DFT results

* olivine-type Ca2GeS4: r2SCAN+rVV10 bulk modulus 46 GPa
* ε-FeSi [P213]: optB86b-vdW bulk modulus 222 GPa [experiment: bulk modulus 172 GPa (B20, powder, X-ray diffraction in multianvil apparatus)]
* Na2S5Si2 [No. 63]: r²SCAN bulk modulus 21 GPa
* PbSn2Ti3Zr3 [No. 189]: GGA-PBEsol bulk modulus 119 GPa
* AsBaO6Sb [No. 149]: r²SCAN bulk modulus 107 GPa
* CoSi4Ta11 [No. 2]: r²SCAN bulk modulus 209 GPa
* CaNiZn [No. 12]: r²SCAN bulk modulus 55 GPa
* delafossite cuprous ferrite [No. 166]: r2SCAN+U bulk modulus 161 GPa [experiment: bulk modulus 156 GPa (3-layer polytype, powder, high-pressure XRD to 10 GPa)]
* hexagonal yttrium oxysulfide: r²SCAN bulk modulus 127 GPa
* AsGe5La8 [No. 82]: r²SCAN bulk modulus 54 GPa
* BrScSe [No. 59]: r2SCAN+rVV10 bulk modulus 29 GPa
* Sr2BiScO6 [P21/c]: r²SCAN bulk modulus 141 GPa